Simulation summary

We ran DFT-HSE06 on CaSnO3 (Cmcm) and found that its computed electronic band gap is 4.33 eV. Experiment gives CaSnO3 (Pnma) a band gap of 4.4 eV (powder, diffuse reflectance). When bixbyite Lu₂O₃ is calculated with DFT-r2SCAN (remark: without LO-TO splitting), the highest Γ-point phonon frequency is 615 cm-1. Measurements on it find a highest zone-centre phonon of 612 cm⁻¹ (Raman).